crystal  space group  system  theory  remark  result  experiment
BaLa2Se3  P-3m1  -  PBEsol  -  density of states within about 0.2 eV of the Fermi level 0.465 states/eV per atom; shear modulus (Hill average) 31.64 GPa; Young's modulus (Hill average) 81.22 GPa; elastic constant C11 101.8 GPa; elastic constant C12 33.53 GPa; elastic constant C13 50.35 GPa  -
CeAgAs2  P4/nmm  -  optPBE-vdW  -  density of states within about 0.2 eV of the Fermi level 1.688 states/eV per atom; spin polarisation near the Fermi level 67.78 %; largest spin moment on one atom 0.366 μB  CeAgAs2 (orthorhombic HfCuSi2 derivative, Pbcm): ordered moment = 1 μB (powder, for Ce, neutron diffraction)
Ag2InSbSe4  I-4m2  ε_biax = +1% in the (001) plane, all other strains zero  r²SCAN  -  density of states within about 0.2 eV of the Fermi level 0.236 states/eV per atom; energy relative to the unstrained cell 2.342 meV/atom; mean in-plane stress, positive in tension 1.616 GPa  -
hcp silver  -  -  r²SCAN  -  density of states within about 0.2 eV of the Fermi level 0.267 states/eV per atom; mean Fermi velocity 14.30 10⁵ m/s  -
BaPt2Au4  I4/mmm  -  PBEsol  -  density of states within about 0.2 eV of the Fermi level 0.423 states/eV per atom; shear modulus (Hill average) 39.05 GPa; Young's modulus (Hill average) 107.2 GPa; elastic constant C11 180.3 GPa; elastic constant C12 140.8 GPa; elastic constant C13 95.72 GPa  -
cobalt (Co)  Pm-3n  -  HSE06  doubtful: the run may have ended in a false, metastable or unconverged electronic or spin state  density of states within about 0.2 eV of the Fermi level 0.368 states/eV per atom; spin polarisation near the Fermi level -43.21 %; elastic constant C11 242.0 GPa; elastic constant C12 57.86 GPa; elastic constant C44 -43.03 GPa; largest spin moment on one atom 2.219 μB  Co (P63/mmc): ordered moment = 1.72 μB (for Co, 0 K, neutron diffraction)
Ta2GaC  R3m  -  PBEsol  -  density of states within about 0.2 eV of the Fermi level 0.344 states/eV per atom; mean Fermi velocity 5.521 10⁵ m/s; shear modulus (Hill average) 128.5 GPa; Young's modulus (Hill average) 320.9 GPa; elastic constant C11 376.0 GPa; elastic constant C12 114.6 GPa  -
Nd3PbN  Pm-3m  -  HISS  doubtful: the cells may be in different spin or electronic states, so their differences needn't come from the stated change  density of states within about 0.2 eV of the Fermi level 2.264 states/eV per atom; spin polarisation near the Fermi level 97.98 %; largest spin moment on one atom 3.513 μB  -
Sr2CuSn3  Cm  -  PBEsol  -  density of states within about 0.2 eV of the Fermi level 0.475 states/eV per atom; shear modulus (Hill average) 19.78 GPa; Young's modulus (Hill average) 51.69 GPa; Drude plasma energy (mean over directions) 2.954 eV; resistivity times mean free path, ρλ (mean over directions) 25.43 10⁻¹⁶ Ω m²; Poisson's ratio (Hill average) 0.307  -
MgCdHg2Te4  P4mm  -  PBEsol  -  density of states within about 0.2 eV of the Fermi level 0.468 states/eV per atom  -
MgZr3Cu2NiAl2  Amm2  -  r²SCAN  -  density of states within about 0.2 eV of the Fermi level 0.602 states/eV per atom  -
Zn4Al3  P63/m  (0001) surface, 11.5 Å film  r²SCAN  doubtful  density of states within about 0.2 eV of the Fermi level 0.355 states/eV per atom  -